First-principles data

## Cs$_{2}$NiRhS$_{4}$ (P2/c, No. 13), uniaxial [010] strain of -3%, laterally clamped
PBEsol+DMFT results
linear specific heat coefficient γ: 29.448 mJ/(mol K²)

## SrCrFeP$_{2}$ (I$\bar{4}$m2, No. 119)
PBEsol+DMFT results
linear specific heat coefficient γ: 53.30 mJ/(mol K²)

## TiNiSi4 (R-3m)
PBEsol+DMFT results
linear specific heat coefficient γ: 5.616 mJ/(mol K²)

## Ta$_{4}$MnP (P4/mcc, No. 124)
PBEsol+DMFT results
linear specific heat coefficient γ: 16.098 mJ/(mol K²)

## Nb2Mn3Ge (P63/mmc)
PBEsol+DMFT results
linear specific heat coefficient γ: 81.06 mJ/(mol K²)

## PdAlO$_{2}$ (R$\bar{3}$m, No. 166)
PBEsol+DMFT results
linear specific heat coefficient γ: 1.396 mJ/(mol K²)

## ordered VPdGe$_{0.5}$Si$_{0.5}$ (Pmc2$_{1}$, No. 26)
PBEsol+DMFT results
linear specific heat coefficient γ: 17.205 mJ/(mol K²)

## Hf$_{2}$Mo$_{2}$C$_{3}$ (I4/mmm, No. 139)
PBEsol+DMFT results
linear specific heat coefficient γ: 8.883 mJ/(mol K²)

## CaVO$_{3}$ (R$\bar{3}$c, No. 167)
PBEsol+DMFT results
linear specific heat coefficient γ: 8.140 mJ/(mol K²)
experimental value: CaVO3 (Pnma): Sommerfeld coefficient 9.25 mJ/(mol K²) (below 20 K, by heat-pulse calorimetry, on a polycrystal)

## Fe$_{4}$Al$_{3}$ (I4/mmm, No. 139), uniaxially strained by +4.5% along [001]
PBEsol+DMFT results
linear specific heat coefficient γ: 192.92 mJ/(mol K²)

## La2Rh4Si4ON (P4/mmm)
PBEsol+DMFT results
linear specific heat coefficient γ: 9.04 mJ/(mol K²)

## WMoSn (I4/mmm, No. 139), under an applied pressure of 4.5 GPa
PBEsol+DMFT results
linear specific heat coefficient γ: 2.016 mJ/(mol K²)